First-principles data

Calculations on Mg3PbSe4 (space group Pm-3m) with PBEsol yield a mean linear thermal expansion coefficient at 300 K of 21.42 10⁻⁶/K, a mean Grüneisen parameter at 300 K of 2.211, a heat capacity at constant pressure at 300 K of 200.96 J/(mol K) and an entropy at 298.15 K of 315.28 J/(mol K).
With PBE, we obtain for rocksalt caesium fluoride (CsF) a mean linear thermal expansion coefficient at 300 K of 43.60 10⁻⁶/K, a mean Grüneisen parameter at 300 K of 1.928, a heat capacity at constant pressure at 300 K of 52.54 J/(mol K) and an entropy at 298.15 K of 96.98 J/(mol K). Measurements on it find a linear thermal expansion coefficient of 31.7 10⁻⁶/K (B1, 303 to 348 K), a Grüneisen parameter of 1.49 (298.15 K, thermodynamic), a heat capacity of 51.1 J/(mol K) (298 K) and a standard entropy of 92.8 J/(mol K) (298 K).